Formula; Space group; System; Functional; Remark; Result; measured
Pb4IF7; Cmcm; -; DFT-HSE06; -; "calculated minimum direct band gap 4.26 eV; calculated band gap including spin-orbit coupling 3.44 eV; calculated min. direct gap (incl. SOC) 3.63 eV"; -
Y4AsBiSb2; Cmmm, no. 65; -2.4% (001) biaxial strain; OFR2; -; "near-Fermi-level density of states (DOS, window half-width ≈ 0.2 eV) 0.137 states/eV per atom; strain-induced change in total energy 15.25 meV per atom; average in-plane normal stress (+ tensile, − compressive) -3.557 GPa"; -
CsFe2S3; Cmcm; at 300 K; r2SCAN+rVV10; -; "cubic force at classical thermal amplitudes (% of harmonic) 20; 100 × τ_4ph⁻¹/τ_total⁻¹ for heat-carrying modes 12; 100 × κ_C/(κ_P + κ_C) 4"; -
rutile VO2; P42/mnm; -; DFT-r2SCAN; -; atomic volume 9.8 Å³/atom; volume 9.77 Å³/atom (diffraction)
Hf2ZrFe3 intermetallic; P4/mmm, no. 123; -; DFT-r2SCAN; -; "plasma energy ħω_p 3.59 eV; root mean square (RMS) electron velocity on the Fermi surface 4.87 ×10⁵ m/s; product of electrical resistivity ρ and carrier mean free path λ 19.4 ×10⁻¹⁶ Ω m²; ω_p,min 2.72 eV; ħω_p (max) 3.95 eV; ρλ along the most favorable axis 16.0 ×10⁻¹⁶ Ω m²"; -
HfZrCSi; Pmn21; -; DFT-PBEsol; -; lowest zone-centre optic mode frequency (negative when imaginary) 82.60 cm^-1; -
lanthanum gold germanide La2Au2Ge3; Cmcm, no. 63; -; DFT-r2SCAN; -; magnetization M 0.00 μ_B/atom; -
CsCa(N3)3·H2O; P-1; electrons; r2SCAN+SOC; -; "thermopower S with 1e+18 carriers/cm³ at 300 K -646 uV/K; thermopower S with 1e+19 carriers/cm³ at 300 K -447 uV/K; thermopower S with 1e+20 carriers/cm³ at 300 K -249 uV/K; thermopower S with 1e+21 carriers/cm³ at 300 K -57 uV/K"; -
Sc4CuAgAu2; R-3m; -; DFT-r2SCAN; -; formation enthalpy -0.57 eV/atom; -
gamma-glycine (C2H5NO2); P31; at 4 GPa; r2SCAN+D3(BJ); -; calculated E_g 5.41 eV; C2H5NO2 (P31) at ambient pressure: optical gap 4.86 eV (UV-vis transmission)
Li2SrGeS4; I-42m, no. 121; Sr vacancy, in the growth regime where the defect forms most readily; r2SCAN with HSE06 band edges; further charges may be stable; "charge-state 0 formation energy (E_F at the VB maximum) 2.74 eV; charge-state -1 formation energy (E_F at the VB maximum) 3.16 eV; charge-state -2 formation energy (E_F at the VB maximum) 4.06 eV"; -
orthorhombic-I HfO2; Pbca; -; DFT-r2SCAN; -; "convex hull distance ΔE_hull 15 meV per atom; energy of cohesion 7.80 eV/atom; density 10.55 g/cc; spin-orbit-corrected formation energy per atom -3.781 eV/atom"; HfO2 (phase not stated): cohesive energy 7.815 eV per atom (heats of formation), density 10.2 g/cm³, formation enthalpy -273.6 kcal/mol (298.15 K, combustion calorimetry)